First-principles data

crystal & symmetry & case & experimental value & theory & remark & result \\
\hline
LaAgOSe & P4/nmm & - & - & r2SCAN shifted to the HSE06 gap & - & long-wavelength refractive index 2.56; high-frequency relative permittivity 6.54; optical constant n at 589 nm 2.79; optical birefringence (λ → ∞) 0.022; refractive-index anisotropy at 589 nm 0.027; threshold energy for direct absorption of 1 per micrometer 2.22 eV \\
Ag₂Zn₃Al & C2/c & - & - & DFT-r2SCAN & - & real permittivity ε′ at 633 nm -27; imaginary relative permittivity (2nk) at 633 nm 19 \\
CdZnSe₂ & R3m & N at the Se position, Wyckoff position 3a at (0, 0, 0.62), chemical potentials most favourable to the defect & - & r2SCAN+rVV10 with HSE06 band edges & - & formation energy for E_F in the middle of the band gap 2.23 eV \\
Mg₃ZnO₄ & Cm & - & - & r2SCAN+rVV10 & - & bulk modulus K 131 GPa \\
NbFe₄Pd & F-43m & - & - & DFT-HSE06 & - & min. optical phonon freq. at Γ (imag. as negative) 92.71 1/cm \\
aluminum tetraoxycarbide & Cmc2₁ & -0.5% (001) biaxial strain & unstrained Al4CO4 (Cmc21): volume = 12.46 Å³/atom (diffraction) & DFT (LDA) & - & average volume per atom 12.0 Å³/atom \\
CoMnTeO₆ & P4₂nm & temp. 600 K & - & r2SCAN+U & - & percentage ratio of third-order to harmonic forces under classical thermal sampling 19; percent of heat-carrying phonon scattering due to four-phonon processes 5; percentage contribution of tunneling to thermal conductivity 5 \\
Nb₀.₆₇La₀.₃₃O₂.₁₇ glass & - & - & - & r2SCAN+rVV10 & a learned potential made the glass & average La Born effective charge Z* 4.57 e; average Nb Born effective charge Z* 5.71 e; average O Born effective charge Z* -2.45 e \\
In5GaAs2P2Sb2 & C2 & - & - & MACE-MPA-0+D3(BJ) (machine-learned potential) & - & longitudinal wave velocity of the polycrystalline aggregate 4.038 km/s; transverse wave speed c_T in a polycrystalline solid 2.022 km/s; Debye temperature derived from elastic moduli 221.0 K \\
gallium(III) sulfide & Imm2 & - & Ga2S3 (γ, F-43m): electronic permittivity = 5.8 (298 K, infrared reflectivity) & DFT-r2SCAN & - & Raman shift Δν̃ of the most intense peak 215 1/cm; area % of the strongest Raman peak 62; absolute Raman efficiency of the dominant peak 1500 ×10⁻⁹ per cm per sr; total Raman efficiency S_tot 2400 ×10⁻⁹ per cm per sr; directionally averaged high-frequency permittivity 5.47 \\
RbBi(SCN)₄ & P2₁2₁2 & - & - & DFT-r2SCAN & - & energy above the convex hull 250 meV per atom; E_coh per atom 4.62 eV/atom; density ρ 3.02 g/cm^3; E_form (SOC) 0.016 eV/atom \\
KLa₈AlTi₃Ta₈O₄₀ & P-1 & - & - & DFT-r2SCAN & - & density ρ 6.05 g/cm^3; E_hull (compound itself excluded from the hull) 114 meV per atom; E_coh per atom 7.07 eV/atom \\
InGaS₃ & P6₁ & - & - & DFT-r2SCAN & - & energy above the convex hull 0.0 meV per atom; E_coh per atom 3.62 eV/atom; density ρ 3.89 g/cm^3 \\
zinc-blende aluminum phosphide & - & - & - & RPBE & - & C33 122 GPa; C44 60.0 GPa; C66 60.0 GPa \\
Na₂TeSOF₄ & Cm & - & - & DFT-r2SCAN & - & reciprocal of the direction-averaged inverse hole effective mass 3.148 mₑ \\
karrooite (magnesium dititanate) & Cmcm & - & band gap = 3.4 eV (pseudobrookite) & TASK & - & calculated band gap E_g 3.66 eV \\